First-principles data

crystal  symmetry  case  functional  result  measured
SnAg<sub>2</sub>Mg  P4/mmm  -  PET-OMAD-S (machine-learned potential)  minimum optical phonon frequency ω<sub>min</sub> at the Γ point (imaginary modes negative) 67.22 cm⁻¹; directionally averaged linear coefficient of thermal expansion (CTE) at 300 K 22.43 10⁻⁶/K; Gruneisen gamma at 300 K 2.259; isobaric heat capacity C<sub>p</sub> at T = 300 K 101.16 J/(mol K); third-law entropy at 298.15 K 175.44 J/(mol K)  -
aluminium arsenide (AlAs)  P4<sub>2</sub>/mnm  -  GGA-PBEsol  minimum optical phonon frequency ω<sub>min</sub> at the Γ point (imaginary modes negative) 25.60 cm⁻¹; directionally averaged linear coefficient of thermal expansion (CTE) at 300 K 3.024 10⁻⁶/K; isobaric heat capacity C<sub>p</sub> at T = 300 K 44.38 J/(mol K); third-law entropy at 298.15 K 56.90 J/(mol K)  AlAs (F-43m): linear thermal expansion coefficient 5.2 10⁻⁶/K (300 K), heat capacity 45.8 J/(mol K) (298.15 K), standard entropy 60.25 J/(mol K) (298.15 K)
In<sub>2</sub>CdSiO<sub>6</sub>  R-3  -  r²SCAN  minimum optical phonon frequency ω<sub>min</sub> at the Γ point (imaginary modes negative) 102.4 cm⁻¹; directionally averaged linear coefficient of thermal expansion (CTE) at 300 K 4.351 10⁻⁶/K; Gruneisen gamma at 300 K 0.789; isobaric heat capacity C<sub>p</sub> at T = 300 K 187.6 J/(mol K); third-law entropy at 298.15 K 190.4 J/(mol K)  -
GaAs2  Pa-3  -  r²SCAN  minimum optical phonon frequency ω<sub>min</sub> at the Γ point (imaginary modes negative) 66.95 cm⁻¹; directionally averaged linear coefficient of thermal expansion (CTE) at 300 K 13.53 10⁻⁶/K; Gruneisen gamma at 300 K 1.458; isobaric heat capacity C<sub>p</sub> at T = 300 K 73.65 J/(mol K); third-law entropy at 298.15 K 112.74 J/(mol K)  -
molybdenum diarsenide (MoAs<sub>2</sub>)  C2/m  -  PET-OMAD-S (machine-learned potential)  minimum optical phonon frequency ω<sub>min</sub> at the Γ point (imaginary modes negative) 138.9 cm⁻¹; directionally averaged linear coefficient of thermal expansion (CTE) at 300 K 9.369 10⁻⁶/K; Gruneisen gamma at 300 K 1.717; isobaric heat capacity C<sub>p</sub> at T = 300 K 70.50 J/(mol K); third-law entropy at 298.15 K 88.05 J/(mol K)  -
CSi5  P3m1  -  PET-OMAD-S (machine-learned potential)  minimum optical phonon frequency ω<sub>min</sub> at the Γ point (imaginary modes negative) 94.13 cm⁻¹; directionally averaged linear coefficient of thermal expansion (CTE) at 300 K 3.029 10⁻⁶/K; Gruneisen gamma at 300 K 0.487; isobaric heat capacity C<sub>p</sub> at T = 300 K 113.52 J/(mol K); third-law entropy at 298.15 K 105.42 J/(mol K)  -
strontium pernitride (SrN<sub>2</sub>)  I4/mmm  -  GGA-PBEsol  minimum optical phonon frequency ω<sub>min</sub> at the Γ point (imaginary modes negative) 245.3 cm⁻¹; directionally averaged linear coefficient of thermal expansion (CTE) at 300 K 17.14 10⁻⁶/K; linear thermal expansion coefficient perpendicular to the c axis at 300 K 21.23 10⁻⁶/K; linear expansion coefficient α<sub>∥c</sub> at 300 K 8.937 10⁻⁶/K; Gruneisen gamma at 300 K 1.702; isobaric heat capacity C<sub>p</sub> at T = 300 K 62.49 J/(mol K)  -
α-IrV  Cmmm  -  r²SCAN  minimum optical phonon frequency ω<sub>min</sub> at the Γ point (imaginary modes negative) 121.2 cm⁻¹; directionally averaged linear coefficient of thermal expansion (CTE) at 300 K 6.561 10⁻⁶/K; Gruneisen gamma at 300 K 2.037; isobaric heat capacity C<sub>p</sub> at T = 300 K 47.38 J/(mol K); third-law entropy at 298.15 K 60.16 J/(mol K)  -
Au<sub>2</sub>SnSb  Pm  -  GGA-PBEsol  minimum optical phonon frequency ω<sub>min</sub> at the Γ point (imaginary modes negative) 36.49 cm⁻¹; directionally averaged linear coefficient of thermal expansion (CTE) at 300 K 16.72 10⁻⁶/K; Gruneisen gamma at 300 K 2.544; isobaric heat capacity C<sub>p</sub> at T = 300 K 103.32 J/(mol K); third-law entropy at 298.15 K 201.60 J/(mol K)  -
WRh  P4/mmm  -  GGA-PBEsol  minimum optical phonon frequency ω<sub>min</sub> at the Γ point (imaginary modes negative) 141.8 cm⁻¹; directionally averaged linear coefficient of thermal expansion (CTE) at 300 K 6.380 10⁻⁶/K; linear thermal expansion coefficient perpendicular to the c axis at 300 K 5.586 10⁻⁶/K; linear expansion coefficient α<sub>∥c</sub> at 300 K 7.966 10⁻⁶/K; Gruneisen gamma at 300 K 2.248; isobaric heat capacity C<sub>p</sub> at T = 300 K 48.66 J/(mol K)  -
GaAl<sub>5</sub>P<sub>3</sub>Bi<sub>3</sub>  Pmm2  -  GGA-PBEsol  minimum optical phonon frequency ω<sub>min</sub> at the Γ point (imaginary modes negative) 27.43 cm⁻¹; directionally averaged linear coefficient of thermal expansion (CTE) at 300 K 2.265 10⁻⁶/K; Gruneisen gamma at 300 K 0.280; isobaric heat capacity C<sub>p</sub> at T = 300 K 268.0 J/(mol K); third-law entropy at 298.15 K 384.7 J/(mol K)  -
CuGaSe2  P-4m2  -  GGA-PBEsol  minimum optical phonon frequency ω<sub>min</sub> at the Γ point (imaginary modes negative) 62.98 cm⁻¹; directionally averaged linear coefficient of thermal expansion (CTE) at 300 K 7.804 10⁻⁶/K; Gruneisen gamma at 300 K 0.899; isobaric heat capacity C<sub>p</sub> at T = 300 K 95.04 J/(mol K); third-law entropy at 298.15 K 144.76 J/(mol K)  CuGaSe2 (I-42d): linear thermal expansion coefficient 13.1 10⁻⁶/K (in the basal plane, 295 K)
TlCaN  P4/nmm  -  PET-OMAD-S (machine-learned potential)  minimum optical phonon frequency ω<sub>min</sub> at the Γ point (imaginary modes negative) 80.60 cm⁻¹; directionally averaged linear coefficient of thermal expansion (CTE) at 300 K 14.67 10⁻⁶/K; Gruneisen gamma at 300 K 1.476; isobaric heat capacity C<sub>p</sub> at T = 300 K 68.70 J/(mol K); third-law entropy at 298.15 K 98.97 J/(mol K)  -
alpha-quartz SiO2  P3221  -  GGA-PBEsol  minimum optical phonon frequency ω<sub>min</sub> at the Γ point (imaginary modes negative) 121.4 cm⁻¹; directionally averaged linear coefficient of thermal expansion (CTE) at 300 K 14.11 10⁻⁶/K; linear thermal expansion coefficient perpendicular to the c axis at 300 K 15.47 10⁻⁶/K; linear expansion coefficient α<sub>∥c</sub> at 300 K 11.39 10⁻⁶/K; Gruneisen gamma at 300 K 0.665; isobaric heat capacity C<sub>p</sub> at T = 300 K 45.60 J/(mol K)  linear thermal expansion coefficient 14 10⁻⁶/K (quartz, quartz sand), linear thermal expansion coefficient 14.6 10⁻⁶/K (quartz, in the basal plane, 273 to 373 K), linear thermal expansion coefficient 14 10⁻⁶/K (low quartz, along c, 273 to 833 K), Grüneisen parameter 0.68 (quartz), heat capacity 43.8 J/(mol K) (quartz, 273 K)
cristobalite-type boron orthophosphate (BPO4)  -  under 12 GPa pressure  GGA-PBEsol  minimum optical phonon frequency ω<sub>min</sub> at the Γ point (imaginary modes negative) 288.7 cm⁻¹; directionally averaged linear coefficient of thermal expansion (CTE) at 300 K 5.441 10⁻⁶/K; Gruneisen gamma at 300 K 0.648; isobaric heat capacity C<sub>p</sub> at T = 300 K 75.72 J/(mol K); third-law entropy at 298.15 K 56.784 J/(mol K)  BPO4 (I-4) at ambient pressure: linear thermal expansion coefficient 9.4 10⁻⁶/K (powder, 298 to 1173 K, high-temperature X-ray diffraction)
Ag<sub>2</sub>Au  Immm  -  r²SCAN  minimum optical phonon frequency ω<sub>min</sub> at the Γ point (imaginary modes negative) 75.35 cm⁻¹; directionally averaged linear coefficient of thermal expansion (CTE) at 300 K 18.24 10⁻⁶/K; Gruneisen gamma at 300 K 2.788; isobaric heat capacity C<sub>p</sub> at T = 300 K 77.13 J/(mol K); third-law entropy at 298.15 K 135.21 J/(mol K)  -